First-principles data

With r2SCAN+U, we obtain for Mg2FeTeO6 [P1] an energy above hull of 61 meV/atom, a density of 5.03 g/cm³ and a formation energy with spin-orbit coupling of -2.072 eV/atom.
Calculations on orthorhombic ScCoSn [Pnma, No. 62] with r2SCAN yield a shear modulus of 52 GPa and a Young's modulus of 130 GPa.
Calculations on non-crystalline Co0.81Sc0.12B0.07 with r2SCAN (remark: a learned potential made the glass) yield a density of 7.590 g/cm³ and a formation energy of -0.007 eV/atom.
With r2SCAN+rVV10, we obtain for orthorhombic La3BiSb2 [Immm, No. 71] a shear modulus of 32.5 GPa, a Young's modulus of 81.6 GPa, a Poisson ratio of 0.26, a density of 6.81 g/cm³, a hydrostatic bulk modulus of 55.8 GPa and a universal anisotropy index of 1.5.
With HSE06, we obtain for orthorhombic BaF2 a theoretical least direct gap of 9.12 eV and a theoretical band gap with spin-orbit coupling of 9.09 eV. When BaF2 (Fm-3m) is measured, the smallest direct gap is 11.0 eV (far-UV reflectance). When BaF2 (phase not stated) is measured, the band gap is 10.75 eV (4.2 K, direct, from n = 1, 2 exciton series extrapolation, exciton series in ε2).
With r2SCAN, we obtain for orthorhombic BiCuS [Pnma, No. 62] a field gradient Vzz (Bi) of 74.3 ×10²¹ V/m², a field gradient's asymmetry (Bi) of 0.11, a quadrupole coupling size (Bi) of 758 MHz, a highest NQR line (Bi) of 126 MHz, a field gradient Vzz (Cu) of 10.8 ×10²¹ V/m² and a field gradient's asymmetry (Cu) of 0.13.
With HISS, we obtain for hexagonal RhSn [P63/mmc, No. 194] a lowest optical phonon at the zone centre (negative if imaginary) of 150.9 cm⁻¹.
Calculations on andradite (Ca3Fe2Si3O12) with r2SCAN+U+rVV10, with faces that a learned potential relaxed and DFT didn't yield a formation energy of a 5 nm particle, from slabs that a learned potential relaxed and DFT didn't of -2.816 eV per atom.